Formula & Symmetry & System & experimental value & Method & Remark & Result \\
\hline
HfZr₂CN₂ & No. 44 & - & - & DFT (r2SCAN) & - & lattice constant a 3.257 Å; lattice constant b 4.599 Å; lattice constant c 9.800 Å; density 9.071 g/cm³; mean distance to the nearest neighbour 2.288 Å \\
LiSeSbS & Pm & - & - & DFT (PBEsol) & - & lattice constant a 3.976 Å; lattice constant b 3.970 Å; lattice constant c 5.586 Å; density 4.515 g/cm³; mean distance to the nearest neighbour 2.550 Å; β of the conventional cell 90.70 ° \\
CuGaSiSe₄ & No. 5 & - & CuGaSiSe4 (tetragonal): density 4.71 g/cm³ (calculated from X-ray cell) & DFT (r2SCAN) & - & lattice constant a 7.964 Å; lattice constant b 10.28 Å; lattice constant c 5.631 Å; density 4.863 g/cm³; mean distance to the nearest neighbour 2.330 Å \\
ordered Sr₀.₅Ca₀.₅Sb₂ & No. 2 & (001) plane strained biaxially by +1% & - & DFT (r2SCAN) & - & lattice constant a 6.526 Å; lattice constant b 6.543 Å; lattice constant c 9.239 Å; density 5.412 g/cm³; mean distance to the nearest neighbour 3.059 Å; shortest distance from Ca to its first shell of neighbours 3.327 Å \\
Pt₇Ag₅ & No. 12 & - & - & DFT (r2SCAN) & - & lattice constant a 9.787 Å; lattice constant b 5.617 Å; lattice constant c 8.436 Å \\
Cd₄ZnHgSe₅Te & No. 8 & +1.5% strain applied along the [001] axis & - & hybrid DFT (HSE06) & - & lattice constant a 16.02 Å; lattice constant b 4.319 Å; lattice constant c 10.52 Å; density 5.874 g/cm³; mean distance to the nearest neighbour 2.622 Å; shortest distance from Hg to its first shell of neighbours 2.665 Å \\
VInF₃ & No. 221 & - & - & hybrid DFT (HSE06) & - & lattice constant a 4.207 Å; density 4.966 g/cm³; mean distance to the nearest neighbour 2.278 Å \\
Fe₃Ni₅ & No. 123 & P = 9 GPa & - & DFT (r2SCAN) & - & lattice constant a 2.466 Å; lattice constant c 13.87 Å; density 9.073 g/cm³; mean distance to the nearest neighbour 2.450 Å; shortest distance from Fe to its first shell of neighbours 2.463 Å; longest distance from Fe to its first shell of neighbours 2.471 Å \\
K2HgSnSe4 & I-42m & In substituting for Hg, 1 in 4 & - & DFT (r2SCAN) & - & lattice constant a 8.114 Å; lattice constant c 7.052 Å; mean distance from the doped site to its 4 nearest neighbours 2.627 Å; change in volume per atom -0.162 % \\
SrHI3O9 & P21/c & - & - & vdW-DF2 & - & lattice constant a 7.313 Å; lattice constant b 16.491 Å; lattice constant c 7.573 Å; cell angle β 92.30 degrees \\
SnSi3 & R-3m & +3% biaxial strain in the (0001) plane & - & DFT (r2SCAN) & - & lattice constant a 4.168 Å; lattice constant c 39.38 Å; density 3.413 g/cm³; mean distance to the nearest neighbour 2.444 Å; shortest distance from Si to its first shell of neighbours 2.350 Å; longest distance from Si to its first shell of neighbours 2.610 Å \\
Na₃MoO₄Cl & No. 129 & - & a = 7.494, c = 5.341 Å (296 K, diffraction) & BLYP & - & lattice constant a 7.646 Å; lattice constant c 5.450 Å \\
LiVTe₂ & No. 194 & (0001) plane strained biaxially by +1% & - & hybrid DFT (HSE06) & - & lattice constant a 3.686 Å; lattice constant c 14.51 Å; density 6.093 g/cm³; mean distance to the nearest neighbour 2.747 Å; shortest distance from Te to its first shell of neighbours 2.695 Å; longest distance from Te to its first shell of neighbours 2.901 Å \\
Hf₃SSe₂Te₃ & No. 156 & (0001) plane strained biaxially by -3% & - & r2SCAN+D3(BJ) & - & lattice constant a 3.714 Å; lattice constant c 19.69 Å; density 7.824 g/cm³; mean distance to the nearest neighbour 2.712 Å; shortest distance from Te to its first shell of neighbours 2.837 Å; longest distance from Te to its first shell of neighbours 2.870 Å \\
Ga₅Al₃PSb₇ & No. 25 & - & - & DFT (r2SCAN) & - & lattice constant a 4.291 Å; lattice constant b 8.598 Å; lattice constant c 12.10 Å; density 4.884 g/cm³; mean distance to the nearest neighbour 2.589 Å \\
ordered In₀.₈Al₀.₂As & No. 160 & - & - & DFT (r2SCAN) & - & lattice constant a 4.258 Å; lattice constant c 52.18 Å; density 5.234 g/cm³; mean distance to the nearest neighbour 2.583 Å \\
Cu2FeAlO4 & P-3m1 & - & - & DFT (r2SCAN) & doubtful: the run may have ended in a false, metastable or unconverged electronic or spin state & lattice constant a 2.862 Å; lattice constant c 11.32 Å; density 5.665 g/cm³; mean distance to the nearest neighbour 1.867 Å \\
Mg₃Pb₄S₇ & No. 166 & P = 1.5 GPa & - & DFT (r2SCAN) & - & lattice constant a 3.924 Å; lattice constant c 69.66 Å; density 6.038 g/cm³; mean distance to the nearest neighbour 2.786 Å; shortest distance from S to its first shell of neighbours 2.647 Å; longest distance from S to its first shell of neighbours 2.947 Å \\
TlAsF₆ & No. 148 & - & a = 7.55 Å (powder XRD) & DFT (r2SCAN) & - & lattice constant a 7.473 Å; lattice constant c 7.526 Å; density 5.383 g/cm³ \\
Zr₃Pd₂NiAl₃ & No. 189 & -0.5% strain applied along the [11-20] axis & - & DFT (r2SCAN) & - & lattice constant a 7.069 Å; lattice constant c 3.553 Å; density 6.777 g/cm³; mean distance to the nearest neighbour 2.634 Å; shortest distance from Ni to its first shell of neighbours 2.462 Å; longest distance from Ni to its first shell of neighbours 2.465 Å \\
Zr₂PtGe & - & film, in (010) orientation,, thickness ≈ 8 Å, indices referred to the ordered cell & - & DFT (PBEsol) & - & lattice constant a 5.439 Å; lattice constant b 7.598 Å; mean distance to the nearest neighbour 2.632 Å; height between the outermost atoms 6.164 Å \\
B1 DyAs & - & - & a = 5.789 Å (NaCl structure) & RPBE & - & lattice constant a 5.872 Å \\
B1 AgBr & - & - & a = 5.76 Å & r2SCAN+D3 & - & lattice constant a 5.740 Å \\
LaCuSi & P63/mmc & -1.5% uniaxial strain along [11-20] & unstrained LaCuSi (P63/mmc): a = 4.265, c = 8.154 Å (diffraction) & DFT (r2SCAN) & - & lattice constant a 4.209 Å; lattice constant c 8.433 Å; density 5.970 g/cm³; mean distance to the nearest neighbour 2.674 Å; shortest distance from La to its first shell of neighbours 3.198 Å; longest distance from La to its first shell of neighbours 3.231 Å \\
ordered Sn₀.₁₈₇₅Ge₀.₇₅Si₀.₀₆₂₅ & No. 160 & (0001) plane strained biaxially by +1.6% & - & DFT (r2SCAN) & - & lattice constant a 4.202 Å; lattice constant c 80.24 Å; density 5.100 g/cm³; mean distance to the nearest neighbour 2.501 Å; shortest distance from Si to its first shell of neighbours 2.404 Å; longest distance from Si to its first shell of neighbours 2.584 Å \\
RuPt₂Al₄ & No. 166 & - & - & DFT (r2SCAN) & - & lattice constant a 4.213 Å; lattice constant c 20.60 Å; density 9.426 g/cm³; mean distance to the nearest neighbour 2.541 Å; shortest distance from Ru to its first shell of neighbours 2.600 Å; longest distance from Ru to its first shell of neighbours 2.975 Å \\
ScCu₅ & No. 216 & - & - & DFT (r2SCAN) & - & lattice constant a 6.815 Å \\
Sc₆AlGaSi₄ & No. 12 & (001) plane strained biaxially by -0.8% & - & DFT (r2SCAN) & - & lattice constant a 5.554 Å; lattice constant b 14.21 Å; lattice constant c 5.609 Å; density 3.596 g/cm³; mean distance to the nearest neighbour 2.716 Å; shortest distance from Al to its first shell of neighbours 2.680 Å \\
Ti₄FeZn & No. 123 & - & - & DFT (PBEsol) & - & lattice constant a 2.933 Å; lattice constant c 10.24 Å; density 5.894 g/cm³; mean distance to the nearest neighbour 2.642 Å \\
ZnSe & - & - & a = 5.668 Å (cubic, 300 K), density 5.266 g/cm³ (cubic, 300 K) & hybrid DFT (HSE06) & - & lattice constant a 5.699 Å; density 5.181 g/cm³; mean distance to the nearest neighbour 2.468 Å; shortest distance from Zn to its first shell of neighbours 2.468 Å; longest distance from Zn to its first shell of neighbours 2.468 Å \\
ordered Mg₀.₃₇₅Cd₀.₆₂₅Se & No. 6 & S-on-Se substitution (site 6 of 6), 1 out of 16 & - & DFT (r2SCAN) & - & lattice constant a 6.962 Å; lattice constant b 8.563 Å; lattice constant c 7.410 Å; mean distance from the doped site to its 4 nearest neighbours 2.502 Å; change in volume per atom -0.886 % \\
LiPdH & No. 123 & - & - & DFT (r2SCAN) & - & lattice constant a 2.777 Å; lattice constant c 3.924 Å; density 6.275 g/cm³; mean distance to the nearest neighbour 1.963 Å; shortest distance between two atoms 1.962 Å \\